formula, symmetry, case, functional, remark, result, experiment
GeF3, Fm-3m, -, r2SCAN, -, band gap pressure coefficient -67.5 meV/GPa; calculated dE_g/d ln V 4.69 eV; calculated aV (lowest direct gap) 4.50 eV; B 69.5 GPa, -
Cl2PtS, No. 2, "under biaxial strain of +2.4% in the (100) plane, other dimensions fixed", vdW-DF-C09, doubtful: it relaxed to a cell whose proportions differ from the given one's by over 8%, strain energy Es 5.760 meV atom⁻¹; half-trace of the in-plane stress tensor (compression negative) 1.711 GPa, -
gibbsite AlH3O3, -, -, r2SCAN+rVV10, -, mean Bader charge on aluminum atoms 2.60 e; mean Bader charge on oxygen atoms -1.48 e; mean Bader charge on hydrogen atoms 0.61 e, -
C2GeN4, No. 224, -, G0W0+BSE, -, Eb (lowest direct exciton) 2.257 eV; lowest bright exciton energy 5.132 eV; refractive index at 589 nm including excitonic effects 1.680, -
Cs3HO8Se2 phase III, -, negative charge carriers (e⁻), HSE06 + SOC, -, Seebeck coefficient S at T = 600 K and doping concentration 1e+18 cm⁻³ -497 μV/K; Seebeck coefficient S at T = 600 K and doping concentration 1e+19 cm⁻³ -302 μV/K; Seebeck coefficient S at T = 600 K and doping concentration 1e+20 cm⁻³ -127 μV/K, -
chalcopyrite AlCuS2, -, -, r2SCAN, -, compression modulus 88 GPa, "bulk modulus = 99 GPa (300 K, X-ray diffraction under pressure)"
Hf0.8Al0.2O1.9/4H-SiC heterojunction, -, -, dielectric-dependent PBE0, a learned potential made the glass, calculated band gap of the dielectric 6.390 eV, -
Ir3Mg, No. 65, -, r2SCAN, -, mass per unit volume 17.31 g/cm³; average nearest-neighbor distance ⟨dNN⟩ 2.731 Å; a-axis length 5.462 Å; unit-cell edge length b 7.718 Å; c-axis length 2.735 Å; mean Mg-site bond distance (CN = 12) 2.732 Å, -
MgO8Sb2Ti, No. 35, "temperature: 300, grain: 20, mass of: Ti, mass: 121.8", "Boltzmann equation in PET-MAD, on a structure that the potential relaxed and DFT didn't, with Ti's mass set to 121.8", -, "orientationally averaged κph at T = 300 K from the BTE with a machine-learned force field and an artificial mass for one element 17.44 W/m·K; lattice thermal conductivity along the most conductive direction at 300 K from the Boltzmann transport equation (machine-learned potential, atomic mass of one element changed) 19.86 W/m·K; lattice thermal conductivity along the least conductive direction at 300 K (BTE, machine-learned potential, atomic mass of one element changed) 13.71 W/m·K; MLIP-BTE phonon thermal conductivity anisotropy factor (highest/lowest direction) at 300 K with one element's atomic mass modified 1.45; mean lattice thermal conductivity κl at 300 K from Boltzmann transport using an ML potential, with all elements monoisotopic and one assigned a different mass 17.76 W/m·K; average phonon linewidth-to-frequency ratio at 300 K from the Boltzmann transport equation using a machine-learned potential with the mass of one element altered 1.05 %", -
film of tetragonal LaOCl (001) on tetragonal PrOCl (001), -, -, r2SCAN+rVV10 with HSE06 band edges, 4f levels left out, ΔEv (LaOCl relative to PrOCl) -0.154 eV; ΔEc (LaOCl relative to PrOCl) -0.444 eV, -
α-Ge, -, N substitutional neighboring a P substitutional, HSE06, -, "complex binding energy (N_Ge′ + P_Ge^• ⇌ (N_Ge-P_Ge)^×, positive = bound) 1.12 eV", -
MgCdP4, Pc, (102) surface, r2SCAN, -, E_surf 0.69 J/m², -
C8H6Br2O4, P21/c, -, r2SCAN+rVV10, -, Br 4p orbital occupancy per atom 5.0; DOS-weighted average of E − E_VBM over occupied Br 4p states -2.64 eV, -
defect-spinel Al2S3, -, "Si substitutional on Al, Wyckoff 8c, x = 0, y = 0, z = 0, in the chemical potential limit that most favors the defect", r2SCAN with HSE06 band edges, further charges may be stable, defect formation energy at mid-gap 0.73 eV, -
FeGaNNi2, No. 123, -, r2SCAN, -, plasma frequency 2.81 eV; rms Fermi velocity ⟨v_F²⟩^(1/2) 3.98 ×10⁵ m/s; ρ0 × λ 25.4 ×10⁻¹⁶ Ω m²; min. plasma freq. 2.74 eV; maximum Drude plasma frequency 2.94 eV; resistivity scaling figure of merit ρλ for the best axis 21.8 ×10⁻¹⁶ Ω m², -
Ba3Si2As4, C2/c, "S on As's site, site 8f at 0.24 0.43 0.25", HSE06, -, (+/0) level relative to the valence band maximum 1.31 eV; (+/0) level's depth below the conduction band minimum 0.02 eV, -